According to DFT (PBEsol), tetragonal barium titanate [P4mm, #99] has a cell volume per atom of 12.7 Å3/atom. In experiments on it, the volume is 12.86 Å³/atom (diffraction).

According to WC, inverse perovskite Sr3NSb has a cell volume per atom of 27.2 Å3/atom.

At the LAK level, Al3AsSb2 [P3m1, #156] (-3% [0001] uniaxial strain) shows a cell volume per atom of 27.8 Å3/atom.

According to r2SCAN meta-GGA, LaFeSi [P4/nmm] has a cell volume per atom of 20.7 Å3/atom.

At the DFT (PBEsol) level, yttrium chloride [P6_3/m, #176] (-1.6% [0001] uniaxial strain) shows a cell volume per atom of 23.1 Å3/atom. In the lab, unstrained YCl3 (C2/m) shows a volume of 31.05 Å³/atom (diffraction).

According to DFT (PBEsol), ScAlN2 [P4/mmm] (-1.5% uniaxial strain along [110]) has a cell volume per atom of 9.8 Å3/atom.

According to r2SCAN meta-GGA, Pb2SiO4 [C2] has a cell volume per atom of 20.1 Å3/atom.

According to PET-OMAD-S (machine-learned potential), ordered KI0.5Br0.5 [P4/mmm, #123] has a cell volume per atom of 39.3 Å3/atom.

At the DFT (PBEsol) level, CuAu-I Ga0.5Al0.5As shows a cell volume per atom of 22.8 Å3/atom.

According to optB88-vdW, platinum(II) sulfide [P4_2/mmc, #131] (+0.5% [001] uniaxial strain) has a cell volume per atom of 19.1 Å3/atom. Experimentally, unstrained PtS (P42/mmc) has a volume of 18.36 Å³/atom (diffraction).

According to r2SCAN meta-GGA, Al2BN3 [P63mc] has a cell volume per atom of 9.0 Å3/atom.

According to r2SCAN+rVV10, Cs2NiVCl6 [Fm-3m, #225] has a cell volume per atom of 24.4 Å3/atom.

According to r2SCAN meta-GGA, ZnSi2As2 [P222_1, #17] has a cell volume per atom of 22.0 Å3/atom.

At the r2SCAN meta-GGA level, lead lutetium tantalate [R3, #146] shows a cell volume per atom of 14.3 Å3/atom.

According to PET-OMAD-S (machine-learned potential), C40 chromium disilicide has a cell volume per atom of 11.6 Å3/atom. When it is measured, the volume is 12.02 Å³/atom (diffraction).

At the PET-MAD-S 1.6+D3(BJ) (machine-learned potential) level, rhombohedral KNbO3 [R3m] (-1.5% biaxial strain in the (0001) plane) shows a cell volume per atom of 12.7 Å3/atom. Measurements on unstrained KNbO3 (P4mm) find a volume of 12.98 Å³/atom (diffraction).

According to PBE0, Cs2NaTlH6 [Fm-3m, #225] has a cell volume per atom of 17.8 Å3/atom.

According to r2SCAN meta-GGA, ScHf2S4 [Amm2, #38] has a cell volume per atom of 19.1 Å3/atom.

According to r2SCAN+rVV10, LiInCl4 [P2/c, #13] has a cell volume per atom of 22.2 Å3/atom.

According to r2SCAN meta-GGA, TiSiC2 [P3m1, #156] (+2.25% [11-20] uniaxial strain) has a cell volume per atom of 11.8 Å3/atom.

At the PET-OMat-S (machine-learned potential) level, NaLaW2O8 [I-4] (+1% uniaxial strain along [001]) shows a cell volume per atom of 14.5 Å3/atom.

According to r2SCAN+rVV10, Li2MnSe2 [R-3m, #166] has a cell volume per atom of 20.9 Å3/atom.

According to BLYP+D3, Si2GeO6 [C2, #5] has a cell volume per atom of 12.7 Å3/atom.

At the r2SCAN meta-GGA level, La3Cu2 [P4/mbm, #127] shows a cell volume per atom of 26.9 Å3/atom.